{"compound": "HgK2Te2", "space_group": "Ibam, #72", "method": "PBE", "E_f [eV atom⁻¹]": -0.76}
{"compound": "Er3O3BrCl2", "space_group": "C2/m, #12", "method": "PBE", "remark": "4f moments left out", "magnetic moment per atom [μB/atom]": 0.00}
{"compound": "2H-AgGaO2", "space_group": "P63/mmc", "method": "PBEsol", "bulk modulus B [GPa]": 156, "lab value": "AgGaO2 (3-layer polytype, R-3m): bulk modulus = 169 GPa (powder, synchrotron XRD to 9.7 GPa)"}
{"compound": "defect chalcopyrite Al2CdSe4", "method": "TASK", "calculated TASK band gap indirectness (E_dir − Eg) [eV]": 0.02}
{"compound": "CaMgF4", "space_group": "Cmc21", "method": "r2SCAN", "E_f [eV atom⁻¹]": -3.98}
{"compound": "Ta2SrBaO6", "space_group": "P4/mmm, #123", "system": "point defect N_O (site 1 of 3), N doping level: 16.7%", "method": "PBE", "remark": "doubtful", "density of states within about 0.4 eV of the Fermi energy [states/eV per atom]": 0.193}
{"compound": "V4MgO5", "space_group": "C2/m, #12", "method": "r²SCAN+U", "calculated band gap Eg [eV]": 2.13}
{"compound": "BaB6", "space_group": "Pm-3m, #221", "system": "under biaxial strain of -3.6% in the (110) plane", "method": "PBE+D3(BJ)", "lowest zone-centre optic mode frequency (negative when imaginary) [cm^-1]": 187.5}